Calculated properties

Measurements on Ba2CoWO6 (Fm-3m) find an ordered moment of 2 μB (for Co, at 2 K, by neutron diffraction, on a powder). At the revPBE+D3 level, double perovskite Ba2CoWO6 shows a spin moment at the Co site of 2.51 Bohr magnetons.